DFT results

Sn₃PtBa₂ (Pmm2); r²SCAN; states at the Fermi level per eV per atom of its element (Ba 5d) 0.44; states at the Fermi level per eV per atom of its element (Pt 5d) 0.34; states at the Fermi level per eV per atom of its element (Sn 5s) 0.022; states at the Fermi level per eV per atom of its element (Sn 5p) 0.42
Ru₅Mn₂Cr (Cm); r²SCAN; elastic constant (C11) 400 GPa; elastic constant (C12) 117 GPa; elastic constant (C13) 95.6 GPa; elastic constant (C22) 336 GPa; elastic constant (C23) 166 GPa; elastic constant (C33) 370 GPa
hexagonal V₂AlC(101̄0)/tetragonal GeO₂(100) interface; r²SCAN+rVV10 (remark: this method failed a lab check: work of separation); work of separation 2.19 J/m²
CdO (I4/m), +3.6% uniaxial strain along [100]; HSE06 (remark: without LO-TO splitting); highest zone-center phonon 556 cm⁻¹; vs experimental value: unstrained CdO (rocksalt, Fm-3m): highest zone-centre phonon = 262 cm⁻¹ (infrared measurements)